Calculated properties

HoNi2B2 (space group C2/c, no. 15) | DFT (r2SCAN) | elastic shear modulus: 74.4 GPa | elastic modulus (E): 196 GPa | Poisson's ratio σ: 0.32 | ρ_calc: 8.52 g/cm^3 | bulk modulus: 175 GPa | universal elastic anisotropy index: 0.89
Mn(PO4)F (space group P-1, no. 2) | r2SCAN+U | elastic shear modulus: 58.1 GPa | elastic modulus (E): 141 GPa | Poisson's ratio σ: 0.21 | ρ_calc: 3.59 g/cm^3 | bulk modulus: 77.2 GPa | universal elastic anisotropy index: 1.8
full-Heusler Co2MnSb | DFT (r2SCAN) | elastic shear modulus: 89.5 GPa | elastic modulus (E): 231 GPa | Poisson's ratio σ: 0.29 | ρ_calc: 9.18 g/cm^3 | bulk modulus: 182 GPa | universal elastic anisotropy index: 0.48
YMn2Si2 (space group I4/mmm, no. 139) | DFT (r2SCAN) | elastic shear modulus: 90 GPa | elastic modulus (E): 219 GPa
SrMg2Au2Zn2 (space group R-3m, no. 166) | DFT (r2SCAN) | elastic shear modulus: 23.9 GPa | elastic modulus (E): 63.3 GPa | Poisson's ratio σ: 0.32 | ρ_calc: 7.26 g/cm^3 | bulk modulus: 55.5 GPa | universal elastic anisotropy index: 0.90
Ti5TaC5 (space group C2/m, no. 12) | DFT (r2SCAN) | elastic shear modulus: 173 GPa | elastic modulus (E): 418 GPa | Poisson's ratio σ: 0.21 | ρ_calc: 6.45 g/cm^3 | bulk modulus: 240 GPa | universal elastic anisotropy index: 0.05
Ag3Sn (space group P-6m2, no. 187) | DFT (r2SCAN) | elastic shear modulus: 12.2 GPa | elastic modulus (E): 34.8 GPa | Poisson's ratio σ: 0.43 | ρ_calc: 9.39 g/cm^3 | bulk modulus: 79.3 GPa | universal elastic anisotropy index: 4.1 [expt.: Ag3Sn (Cu3Ti type (oP8), Pmmn): density = 9.93 g/cm³; Ag3Sn (Pmmn): Young's modulus = 75 GPa (nanoindentation)]
Ba3Ga2Se6 (space group C2/c, no. 15) | r2SCAN+rVV10 | elastic shear modulus: 17.1 GPa | elastic modulus (E): 43.9 GPa | Poisson's ratio σ: 0.28 | ρ_calc: 5.16 g/cm^3 | bulk modulus: 32.7 GPa | universal elastic anisotropy index: 0.59
Mg2NbNi3Sb3 (space group Cc) | DFT (r2SCAN) | elastic shear modulus: 70.9 GPa | elastic modulus (E): 175 GPa | Poisson's ratio σ: 0.24 | ρ_calc: 6.98 g/cm^3 | bulk modulus: 111 GPa | universal elastic anisotropy index: 0.00
Fe4GeO8 (space group C2/m, no. 12) | r2SCAN+U | elastic shear modulus: 65.7 GPa | elastic modulus (E): 174 GPa | Poisson's ratio σ: 0.32 | ρ_calc: 4.75 g/cm^3 | bulk modulus: 158 GPa | universal elastic anisotropy index: 0.45
barium platinate (space group C2/m, no. 12) | DFT (r2SCAN) | elastic shear modulus: 31.1 GPa | elastic modulus (E): 83.0 GPa | Poisson's ratio σ: 0.34 | ρ_calc: 8.20 g/cm^3 | bulk modulus: 77.8 GPa | universal elastic anisotropy index: 3.8
CsBC3ClF9 (space group P213, no. 198) | DFT (r2SCAN) | elastic shear modulus: 4.9 GPa | elastic modulus (E): 12.4 GPa | Poisson's ratio σ: 0.28 | ρ_calc: 2.81 g/cm^3 | bulk modulus: 9.4 GPa | universal elastic anisotropy index: 0.27
FeZrTaO6 (space group P42nm, no. 102) | r2SCAN+U | elastic shear modulus: 100 GPa | elastic modulus (E): 261 GPa
BiNiB3O7 (space group Aem2, no. 39) | r2SCAN+U | elastic shear modulus: 106 GPa | elastic modulus (E): 260 GPa | Poisson's ratio σ: 0.23 | ρ_calc: 6.20 g/cm^3 | bulk modulus: 160 GPa | universal elastic anisotropy index: 0.22
BaAuIn2Sn (space group I4mm, no. 107) | DFT (r2SCAN) | elastic shear modulus: 21.4 GPa | elastic modulus (E): 56.4 GPa | Poisson's ratio σ: 0.32 | ρ_calc: 8.06 g/cm^3 | bulk modulus: 51.6 GPa | universal elastic anisotropy index: 0.40
Li2Cu2HgZnSn2S8 (space group P-4, no. 81) | DFT (r2SCAN) | elastic shear modulus: 22 GPa | elastic modulus (E): 59 GPa